Simulation summary

[DFT (r2SCAN)] rhombohedral CaScAl4 (R-3m, #166): volume = 19.5 Å³ per atom
[r²SCAN+rVV10] cubic SiCCl4F4 (P-43m, #215): density ρ = 1.93 g/cm3, energy relative to competing phases = 45 meV atom⁻¹, cohesive energy = 3.94 eV atom⁻¹
[DFT (r2SCAN)] Li2Mn3S4 (I-42m): theoretical lowest direct bandgap = 2.24 eV
[r²SCAN+rVV10] Al4Si4C7 (R-3m): net magnetization = 0.00 μ_B/atom
[rev-vdW-DF2] beta-cristobalite silica (I-42d, #122): theoretical bandgap = 6.44 eV [experiment: SiO2 (phase not stated): band gap = 9.0 eV (300 K)]
[DFT (r2SCAN)] monoclinic KAg3Nb4O12 (Pm, #6): formation enthalpy = -2.25 eV atom⁻¹
[DFT (PBE)] monoclinic Mn2FeCoSb4 (P2/m, #10): density ρ = 7.97 g/cm3, energy relative to competing phases = 55 meV atom⁻¹, cohesive energy = 3.60 eV atom⁻¹, DOS(EF) = 0.41 per eV per atom
[PET-OMAD-S (machine-learned potential)] wurtzite ZnS (P63mc), +0.8% uniaxial strain along [11-20]: volume = 19.3 Å³ per atom [experiment: unstrained ZnS (P63mc): volume = 19.81 Å³/atom (diffraction)]
[DFT (PBEsol)] hexagonal AlB2 (aluminum diboride) (P6/mmm, #191): bulk modulus = 190 GPa [experiment: bulk modulus = 170 GPa]
[r²SCAN+rVV10] Sc3CuN (R-3c): ηQ(Sc) = 0.09, scandium-45 quadrupole coupling constant (QCC) = 33.41 MHz
[DFT (PBEsol)] hexagonal AgCu2Al (P-6m2, #187): lowest zone-center optical phonon frequency (negative if imaginary) = 122.8 cm⁻¹
[DFT (r2SCAN)] rhombohedral Th2Fe8Co9 (R-3m, #166): largest local moment = 2.93 μB, μ_0M_s = 1.60 T, magnitude of the spin polarisation P at the Fermi energy = 64 %, energy gain of the FM state over the most stable alternative spin configuration = 121 meV per magnetic atom
[DFT (r2SCAN)] tetragonal Tl4Mn3Cl12 (I4/mmm, #139): density ρ = 4.78 g/cm3, energy relative to competing phases = 6 meV atom⁻¹, cohesive energy = 3.13 eV atom⁻¹
[PBEsol, harmonic] Ru2ZrIn (Fm-3m): lowest Γ-point optical phonon frequency (PBEsol, negative if imaginary) = 152 cm⁻¹, highest Γ-point phonon frequency without LO-TO splitting (PBEsol) = 189 cm⁻¹, PBEsol-calculated frequency of the lowest-lying cell-doubling phonon (negative for an unstable mode) = 90 cm⁻¹, largest imaginary phonon frequency from PBEsol (shown as negative, 0 if none) = 0 cm⁻¹, PBEsol highest phonon frequency ω_max = 228 cm⁻¹, PBEsol mean phonon frequency ⟨ω⟩ = 158 cm⁻¹
[DFT (PBE)] trigonal NaCuZnTe2 (P3m1, #156): volume = 26.6 Å³ per atom
[DFT (PBE)] triclinic Ge3B4O8Te4 (P1, #1): volume = 28.6 Å³ per atom